Q: What formation enthalpy has been measured for ScH2 (Fm-3m)?
A: -201 kJ/mol.

Q: What formation enthalpy has been measured for Mg2Pt (I4/mcm, at 298 K, by solution calorimetry)?
A: -196 kJ/mol.

Task: give the experimental result for AlNi3 (Pm-3m, at room temperature, by solution calorimetry).
Answer: formation enthalpy -160 kJ/mol

Task: give the experimental result for Cu3AsSe4 (I-42m, powder, 298 K).
Answer: formation enthalpy -146.3 kJ/mol

Task: give the experimental result for U3Si2 (P4/mbm, tetragonal U3Si2).
Answer: formation enthalpy -170.7 kJ/mol

Q: What formation enthalpy has been measured for TiB2 (P6/mmm)?
A: -323.9 kJ/mol.

Task: give the experimental result for SiMo3 (Pm-3n, 298 K).
Answer: formation enthalpy -118.4 kJ/mol

Q: What formation enthalpy has been measured for PbMoO4 (I41/a)?
A: -1052 kJ/mol.

Task: give the experimental result for Cs2NaCeCl6 (Fm-3m, ideal cryolite (elpasolite), cubic, 298 K).
Answer: formation enthalpy -2389 kJ/mol

Q: What formation enthalpy has been measured for Cd58Pr13 (P63/mmc, 298 K)?
A: -2435 kJ/mol.

Q: What formation enthalpy has been measured for LuGa3 (Pm-3m)?
A: -209 kJ/mol.

Task: give the experimental result for Cu2S (P21/c, 298 K).
Answer: formation enthalpy -81 kJ/mol

Task: give the experimental result for SrCeO3 (Pnma, 298.15 K).
Answer: formation enthalpy -1687 kJ/mol

Task: give the experimental result for USb2 (P4/nmm, 298.15 K).
Answer: formation enthalpy -175.7 kJ/mol

Q: What formation enthalpy has been measured for LiCoO2 (R-3m, powder, 298 K)?
A: -678.1 kJ/mol.

Q: What formation enthalpy has been measured for TiB2 (P6/mmm, 298 K)?
A: -323.6 kJ/mol.